Simulation summary

Q: What does an estimate of Ce³⁺'s light (PBEsol ΔSCF and a learned potential's force constants) give for gamma-calcium orthosilicate (site: Ca2)?
A: The estimated Stokes shift of the Ce³⁺ emission is 0.31 eV and the estimated FWHM of each of the two Ce³⁺ emission bands at 300 K is 236 meV.

Q: What does HSE06 hybrid DFT give for Fe5 In1 (P-3m1)?
A: The V/N is 13.9 Å^3/atom.

Task: estimate the r²SCAN+rVV10 result for amorphous Hf0.73La0.21Ti0.06O1.9 (remark: a learned potential made the glass).
Answer: average Born effective charge of Hf 4.91 e, average Born effective charge of La 4.33 e, average Born effective charge of O -2.51 e and average Born effective charge of Ti 4.53 e

Q: What does r2SCAN meta-GGA give for the (201) surface of TlEuMo2O8 (P4/nnc) (ending in O (out of Mo2O2) over Tl (out of TlEu), O, half a plane of Mo2O2, O, O, Eu (out of TlEu), O, O, O, Mo2O (out of Mo2O2) and O)?
A: The γ_surf is 0.40 J/m².